ErAlGeO5 (Pbam, orthorhombic) / DFT-r2SCAN / heat of formation -3.04 eV/atom
Ag2CuSbS4(1 1 0) slab (I-42m, tetragonal), terminated by a half-occupied layer of Ag2S2, with CuSbS2 beneath / DFT-r2SCAN / outward displacement of the outermost Ag atoms relative to the slab centre -0.69 Å / outward displacement of the outermost S atoms relative to the slab centre 0.07 Å
MoW6Al (R-3m) / DFT-HSE06 (remark: without LO-TO splitting) / highest Γ-point phonon frequency 322 cm^-1
cubic YNiBi(110)/tetragonal ZrO2(100) junction / r2SCAN+rVV10 / work of separation 1.40 J/m2 / closest atomic contact across the interface 1.94 Å / potential step due to the interface dipole 0.841 eV
rutile CrO2 (P4_2/mnm, tetragonal) / r2SCAN+U / volume 9.5 Å³ per atom; vs lab value: volume 9.50 Å³/atom (diffraction)
Ca2Pt2Sb (C2/c, monoclinic) / DFT-r2SCAN / electronic density of states N(EF) with SO coupling 0.40 per eV per atom
SrAlTaO5 (C2/c, monoclinic), evaluated at temperature T = 300 K / DFT-r2SCAN / cubic force at classical thermal amplitudes (% of harmonic) 15 / percent of heat-carrying phonon scattering due to four-phonon processes 9 / percent of lattice heat conduction due to interband phonon tunneling 9
Sr2BiVO6 (Cmc2_1, orthorhombic) / DFT-r2SCAN (remark: without LO-TO splitting) / highest Γ-point phonon frequency 850 cm^-1
Rb2BiNpSe4 (P2/m) / r2SCAN+rVV10 / volume 31.9 Å³ per atom
Na3YbF7 (Cm, monoclinic) / DFT-r2SCAN / Yb 5d orbital occupancy per atom 1.1 / DOS-weighted average of E − EF over occupied Yb 5d states -2.42 eV / Yb 4f orbital occupancy per atom 12.7 / DOS-weighted average of E − EF over occupied Yb 4f states -2.45 eV / F 2p orbital occupancy per atom 5.6 / DOS-weighted average of E − EF over occupied F 2p states -1.51 eV
GeV3C3Sn (Amm2, orthorhombic) / HISS / calculated band gap 0.00 eV
Au5Cu3 (I4mm, tetragonal) / PET-MAD-S 1.6 (machine-learned potential) (remark: without LO-TO splitting) / highest Γ-point phonon frequency 190 cm^-1
LuPd2Si (Pnma) / DFT-r2SCAN / Si 3p orbital occupancy per atom 3.0 / DOS-weighted average of E − EF over occupied Si 3p states -3.80 eV
RbNiI3 (P6_3/mmc, hexagonal) / r2SCAN+U+rVV10 / electric field gradient Vzz at Rb 1.70 ×10²¹ V/m² / EFG asymmetry parameter η at the Rb site 0.03 / absolute value of eQV_zz/h at the rubidium nucleus 5.48 MHz / highest NQR transition frequency for Rb 2.74 MHz / electric field gradient Vzz at Ni 0.50 ×10²¹ V/m² / EFG asymmetry parameter η at the Ni site 0.27
V2RuIr5 (Amm2, orthorhombic) / DFT-r2SCAN / ρλ figure of merit along the worst transport axis 12.6 ×10⁻¹⁶ Ω m²
vimsite (CaB2O2(OH)4) / DFT-r2SCAN / bulk/shear modulus ratio 1.85 / vl 7.21 km/s / transverse sound velocity 4.04 km/s / average speed of sound 4.50 km/s / characteristic Debye temperature Θ 666 K / κph,min 2.1 W/mK